## chalcopyrite MgSnAs₂ (I4̄2d)
HSE06 results
calculated smallest valence-to-conduction band separation at the same k-point: 1.30 eV

## SrHBr₃ (Pna2₁)
HSE06 results
calculated smallest valence-to-conduction band separation at the same k-point: 5.58 eV
calculated band-gap energy (incl. SOC): 5.53 eV

## ordered MgTe₀.₂Se₀.₈ (I4̄m2)
r2SCAN+rVV10 results
calculated smallest valence-to-conduction band separation at the same k-point: 2.67 eV

## CdZn3O4 (P3m1)
r2SCANh results
calculated smallest valence-to-conduction band separation at the same k-point: 1.41 eV
calculated band-gap energy (incl. SOC): 1.40 eV
mass density: 6.07 g/cm3
formation energy ΔEcp relative to the most competing phases: 57 meV atom⁻¹
experiment: CdZn3O4 (alloy, P63mc): band gap 2.46 eV (film, near-band-edge luminescence)

## praseodymium orthotantalate (PrTaO₄) (P2₁/c)
r2SCAN results
remark: 4f levels left out
calculated smallest valence-to-conduction band separation at the same k-point: 4.23 eV
calculated band-gap energy (incl. SOC): 4.05 eV
calculated SOC-corrected minimum direct gap: 4.14 eV

## NaH2AsO4·H2O (P21/m)
HSE06 results
calculated smallest valence-to-conduction band separation at the same k-point: 6.17 eV
calculated band-gap energy (incl. SOC): 6.12 eV

## Na₂UBr₆ (P3̄m1)
HSE06 results
calculated smallest valence-to-conduction band separation at the same k-point: 2.95 eV

## SnSeS (Pmn2₁)
r2SCAN+rVV10 results
calculated smallest valence-to-conduction band separation at the same k-point: 1.14 eV
calculated band-gap energy (incl. SOC): 0.94 eV
experiment: SnSeS (alloy, P-3m1): band gap 1.59 eV (nanostructure, diffuse reflectance)